Computed values

## trigonal PtCaTeO$_6$ [P312]
DFT (r2SCAN) results
atomic volume: 13.1 Å³/atom

## CePa3Se8 [R-3m, no. 166]
r2SCAN+rVV10 results
atomic volume: 26.9 Å³/atom

## orthorhombic Ni$_3$Pt$_3$Co [Imm2]
EAM (force field) results
atomic volume: 12.5 Å³/atom

## Co$_3$W$_2$Si Laves phase
DFT (r2SCAN) results
atomic volume: 11.8 Å³/atom

## rhombohedral MoCl$_3$ [R$\bar{3}$c]
hybrid DFT (HSE06) results
atomic volume: 22.9 Å³/atom
experiment: MoCl3 (C2/c): volume 22.32 Å³/atom (diffraction)

## BaZnGa [C2/m]
DFT (r2SCAN) results
atomic volume: 27.2 Å³/atom

## orthorhombic PdTlCsCl$_4$ [Pmmm]
r2SCAN+rVV10 results
atomic volume: 32.8 Å³/atom

## orthorhombic LiHSeO$_3$ [P2$_1$2$_1$2$_1$]
DFT (r2SCAN) results
atomic volume: 12.3 Å³/atom

## tetragonal Sn$_2$TiO$_4$ [P4$_2$/mbc]
r2SCAN+rVV10 results
atomic volume: 15.2 Å³/atom

## tetragonal ZrLa$_4$P$_5$ [I4]
r2SCAN+rVV10 results
atomic volume: 25.5 Å³/atom

## monoclinic Pr$_2$Ce$_3$LaN$_6$ [C2/m]
DFT (r2SCAN) results
atomic volume: 17.0 Å³/atom

## orthorhombic IrSiP [Pmn2$_1$]
DFT (PBEsol) results
atomic volume: 15.0 Å³/atom

## triclinic CrKH$_4$ [P$\bar{1}$]
DFT (r2SCAN) results
atomic volume: 13.0 Å³/atom

## tetragonal Zn$_4$Y [I4/mmm]
DFT (r2SCAN) results
atomic volume: 17.2 Å³/atom

## tetragonal AlAu$_{14}$Mn [P4/mmm]
DFT (r2SCAN) results
atomic volume: 17.2 Å³/atom

## ScInSe2 [R-3m]
r2SCAN+rVV10 results
atomic volume: 25.0 Å³/atom